We ran r2SCAN+rVV10 on LiMgCd2BeInS6 [P2/m, #10] and found that its bulk modulus is 41 GPa.

When Ga2SbAs [I-42d] is calculated with r2SCAN+rVV10, the bulk modulus is 64 GPa.

When CoPd5Si2 [Pmn21] is calculated with DFT-r2SCAN, the bulk modulus is 163 GPa.

We ran DFT-r2SCAN on CaRh4Ga8 [I4/mmm, #139] and found that its bulk modulus is 135 GPa.

When Al2SeS [R3m, #160] is calculated with PBEsol+D3, the bulk modulus is 37 GPa.

We ran DFT-r2SCAN on epsilon-Cu3Sn [Pmmn] and found that its bulk modulus is 124 GPa. Experiment gives it a bulk modulus of 113.8 GPa (ultrasonic pulse-echo).

When LaAg5Al7 [Imm2, #44] is calculated with DFT-r2SCAN, the bulk modulus is 98 GPa.

We ran DFT-r2SCAN on Sr2GeAsN [P21/m] and found that its bulk modulus is 51 GPa.

When Sr2Y2Ge2O [I4/mmm, #139] is calculated with DFT-r2SCAN, the bulk modulus is 60 GPa.

We ran DFT-r2SCAN on GaAl5O9 [P3c1] and found that its bulk modulus is 253 GPa.

We ran DFT-r2SCAN on Heusler Co2TiSi and found that its bulk modulus is 218 GPa.

When Ir4Pt2Al3Co3 [I4/mmm, #139] is calculated with DFT-PBEsol, the bulk modulus is 253 GPa.

We ran r2SCAN+rVV10 on alpha-PbSnF4 [P4/nmm, #129] and found that its bulk modulus is 38 GPa.

When RbMnGaF6 [P312, #149] is calculated with r2SCAN+U, the bulk modulus is 36 GPa.

When Ta3W2CN4 [P3m1, #156] is calculated with PET-OMat-S (machine-learned potential), the bulk modulus is 345 GPa.

When Rh3Zn [I4/mmm, #139] is calculated with DFT-r2SCAN, the bulk modulus is 235 GPa.

When alpha-Zn2P2O7 is calculated with DFT-r2SCAN, the bulk modulus is 110 GPa.

We ran DFT-r2SCAN on HfN [P-6m2, #187] and found that its bulk modulus is 252 GPa. Experiment gives HfN (rock salt, Fm-3m) a bulk modulus of 306 GPa.

We ran DFT-r2SCAN on V2Co4Ni3 [C2/m, #12] and found that its bulk modulus is 199 GPa.

We ran DFT-r2SCAN on Hf2Nb2C3 [R-3m] and found that its bulk modulus is 238 GPa.

When CuWO4 [P-1, #2] is calculated with DFT-r2SCAN, the bulk modulus is 75 GPa. Experimentally, CuWO4 (triclinic cuproscheelite, P-1) has a bulk modulus of 139 GPa (high-pressure powder x-ray diffraction).

When NbPt6Cu [P4/mmm, #123] is calculated with DFT-r2SCAN, the bulk modulus is 255 GPa.

When La2AuGa [Amm2, #38] is calculated with DFT-r2SCAN, the bulk modulus is 57 GPa.

When Ba3Ta2O7 [I4/mmm, #139] is calculated with DFT-r2SCAN, the bulk modulus is 148 GPa.